Calculated properties

With r2SCAN, we obtain for Ag₂InSm (Fm-3m) a zero point swelling of 0.34 % of volume, a volume at 300 K of 22.01 Å³/atom, a density at 300 K of 9.07 g/cm³, a static bulk modulus of 82 GPa, a bulk modulus at 0 K of 81 GPa and a bulk modulus at 300 K of 76 GPa. In the lab, it shows a volume of 21.45 Å³/atom (diffraction).